Cu4AuZn8 [I4/mmm]
functional: r²SCAN
remark: metallic, and in good metals electrons carry most of the heat
K/μ: 2.13
longitudinal sound velocity vL: 4.45 km s⁻¹
shear sound velocity: 2.39 km s⁻¹
Debye-averaged speed of sound: 2.67 km s⁻¹
Debye temperature (ΘD): 333 K
κ_min: 0.90 W/m-K

NH₄FeBP₂O₈(OH) [P2₁/c]
functional: r²SCAN+U
K/μ: 1.57
longitudinal sound velocity vL: 5.66 km s⁻¹
shear sound velocity: 3.32 km s⁻¹
Debye-averaged speed of sound: 3.68 km s⁻¹
Debye temperature (ΘD): 512 K
κ_min: 1.5 W/m-K

Y5Te [P4/mmm]
functional: r²SCAN
remark: metallic, and in good metals electrons carry most of the heat
K/μ: 1.72
longitudinal sound velocity vL: 4.07 km s⁻¹
shear sound velocity: 2.33 km s⁻¹
Debye-averaged speed of sound: 2.59 km s⁻¹
Debye temperature (ΘD): 245 K
κ_min: 0.49 W/m-K

Na₄CrSbO₆ [C2]
functional: r²SCAN+U
K/μ: 1.49
longitudinal sound velocity vL: 6.62 km s⁻¹
shear sound velocity: 3.94 km s⁻¹
Debye-averaged speed of sound: 4.36 km s⁻¹
Debye temperature (ΘD): 580 K
κ_min: 1.6 W/m-K

La₁₂Fe₆Ge [Im3̄]
functional: r²SCAN
remark: metallic, and in good metals electrons carry most of the heat
K/μ: 3.21
longitudinal sound velocity vL: 2.80 km s⁻¹
shear sound velocity: 1.31 km s⁻¹
Debye-averaged speed of sound: 1.48 km s⁻¹
Debye temperature (ΘD): 145 K
κ_min: 0.33 W/m-K

La2SiO4Se [Pbcm]
functional: r²SCAN
K/μ: 2.09
longitudinal sound velocity vL: 5.44 km s⁻¹
shear sound velocity: 2.94 km s⁻¹
Debye-averaged speed of sound: 3.28 km s⁻¹
Debye temperature (ΘD): 386 K
κ_min: 0.98 W/m-K

Sc₃Co₂Ga [P4/mmm]
functional: r²SCAN
remark: metallic, and in good metals electrons carry most of the heat
K/μ: 1.45
longitudinal sound velocity vL: 5.84 km s⁻¹
shear sound velocity: 3.50 km s⁻¹
Debye-averaged speed of sound: 3.87 km s⁻¹
Debye temperature (ΘD): 451 K
κ_min: 1.1 W/m-K

silicon(IV) oxide (SiO₂) [C2/m]
functional: r²SCAN
K/μ: 1.99
longitudinal sound velocity vL: 6.17 km s⁻¹
shear sound velocity: 3.38 km s⁻¹
Debye-averaged speed of sound: 3.77 km s⁻¹
Debye temperature (ΘD): 415 K
κ_min: 0.98 W/m-K
lab value: SiO2 (C2/c): mean speed of sound 5.042 km/s (measured elastic constants); SiO2 (amorphous): longitudinal speed of sound 5.93 km/s, transverse speed of sound 3.76 km/s; SiO2 (α-quartz, P3121): Debye temperature 570 K (298 K, from elastic constants)

Zr₂Te₄O₁₁Cl₂ [P1̄]
functional: r²SCAN+rVV10
K/μ: 1.41
longitudinal sound velocity vL: 3.97 km s⁻¹
shear sound velocity: 2.40 km s⁻¹
Debye-averaged speed of sound: 2.65 km s⁻¹
Debye temperature (ΘD): 308 K
κ_min: 0.74 W/m-K

Ca₂Ir₄ZnSi₃ [P4̄m2]
functional: r²SCAN
remark: metallic, and in good metals electrons carry most of the heat
K/μ: 2.76
longitudinal sound velocity vL: 4.94 km s⁻¹
shear sound velocity: 2.44 km s⁻¹
Debye-averaged speed of sound: 2.74 km s⁻¹
Debye temperature (ΘD): 319 K
κ_min: 0.83 W/m-K

MnSnO₄ [I4̄m2]
functional: r²SCAN+U
K/μ: 2.80
longitudinal sound velocity vL: 6.79 km s⁻¹
shear sound velocity: 3.34 km s⁻¹
Debye-averaged speed of sound: 3.75 km s⁻¹
Debye temperature (ΘD): 487 K
κ_min: 1.4 W/m-K

K3CeBi3Se8 [R-3m]
functional: r²SCAN+rVV10
K/μ: 1.69
longitudinal sound velocity vL: 3.31 km s⁻¹
shear sound velocity: 1.90 km s⁻¹
Debye-averaged speed of sound: 2.11 km s⁻¹
Debye temperature (ΘD): 199 K
κ_min: 0.39 W/m-K

Fe₂AlGe [Fm3̄m]
functional: r²SCAN
remark: metallic, and in good metals electrons carry most of the heat
K/μ: 1.10
longitudinal sound velocity vL: 5.98 km s⁻¹
shear sound velocity: 3.83 km s⁻¹
Debye-averaged speed of sound: 4.21 km s⁻¹
Debye temperature (ΘD): 551 K
κ_min: 1.5 W/m-K

HfZn3 [Pm-3m]
functional: r²SCAN
remark: metallic, and in good metals electrons carry most of the heat
K/μ: 2.79
longitudinal sound velocity vL: 4.14 km s⁻¹
shear sound velocity: 2.04 km s⁻¹
Debye-averaged speed of sound: 2.29 km s⁻¹
Debye temperature (ΘD): 271 K
κ_min: 0.72 W/m-K

Na3MoO4Cl [P4/nmm]
functional: r²SCAN
K/μ: 1.67
longitudinal sound velocity vL: 4.89 km s⁻¹
shear sound velocity: 2.82 km s⁻¹
Debye-averaged speed of sound: 3.13 km s⁻¹
Debye temperature (ΘD): 367 K
κ_min: 0.91 W/m-K

VW [Imma]
functional: r²SCAN
remark: metallic, and in good metals electrons carry most of the heat
K/μ: 3.41
longitudinal sound velocity vL: 5.13 km s⁻¹
shear sound velocity: 2.35 km s⁻¹
Debye-averaged speed of sound: 2.65 km s⁻¹
Debye temperature (ΘD): 324 K
κ_min: 0.92 W/m-K

MgTaNbO6 [P-31c]
functional: r²SCAN
K/μ: 1.97
longitudinal sound velocity vL: 6.07 km s⁻¹
shear sound velocity: 3.34 km s⁻¹
Debye-averaged speed of sound: 3.72 km s⁻¹
Debye temperature (ΘD): 489 K
κ_min: 1.4 W/m-K

MgRhIrSn [F4̄3m]
functional: r²SCAN
remark: metallic, and in good metals electrons carry most of the heat
K/μ: 3.53
longitudinal sound velocity vL: 4.63 km s⁻¹
shear sound velocity: 2.10 km s⁻¹
Debye-averaged speed of sound: 2.37 km s⁻¹
Debye temperature (ΘD): 282 K
κ_min: 0.79 W/m-K

FeSn₃ [I4₁/acd]
functional: r²SCAN
remark: metallic, and in good metals electrons carry most of the heat
K/μ: 1.66
longitudinal sound velocity vL: 3.74 km s⁻¹
shear sound velocity: 2.16 km s⁻¹
Debye-averaged speed of sound: 2.40 km s⁻¹
Debye temperature (ΘD): 252 K
κ_min: 0.56 W/m-K

TaFeGe [Pnma]
functional: r²SCAN
remark: metallic, and in good metals electrons carry most of the heat
K/μ: 2.13
longitudinal sound velocity vL: 5.05 km s⁻¹
shear sound velocity: 2.71 km s⁻¹
Debye-averaged speed of sound: 3.03 km s⁻¹
Debye temperature (ΘD): 370 K
κ_min: 0.98 W/m-K

Ca₂IrGa₆ [C2/m]
functional: r²SCAN
remark: metallic, and in good metals electrons carry most of the heat
K/μ: 1.93
longitudinal sound velocity vL: 4.52 km s⁻¹
shear sound velocity: 2.50 km s⁻¹
Debye-averaged speed of sound: 2.79 km s⁻¹
Debye temperature (ΘD): 313 K
κ_min: 0.76 W/m-K

Y₂FeCoGe₂C [Cm]
functional: r²SCAN
remark: metallic, and in good metals electrons carry most of the heat
K/μ: 1.62
longitudinal sound velocity vL: 5.49 km s⁻¹
shear sound velocity: 3.20 km s⁻¹
Debye-averaged speed of sound: 3.55 km s⁻¹
Debye temperature (ΘD): 417 K
κ_min: 1.0 W/m-K

YZr₂Zn₉ [R3̄m]
functional: r²SCAN
remark: metallic, and in good metals electrons carry most of the heat
K/μ: 1.74
longitudinal sound velocity vL: 5.02 km s⁻¹
shear sound velocity: 2.86 km s⁻¹
Debye-averaged speed of sound: 3.18 km s⁻¹
Debye temperature (ΘD): 372 K
κ_min: 0.92 W/m-K

Y₄Co₂InGe₄ [C2/m]
functional: r²SCAN
remark: metallic, and in good metals electrons carry most of the heat
K/μ: 1.45
longitudinal sound velocity vL: 5.15 km s⁻¹
shear sound velocity: 3.09 km s⁻¹
Debye-averaged speed of sound: 3.42 km s⁻¹
Debye temperature (ΘD): 376 K
κ_min: 0.86 W/m-K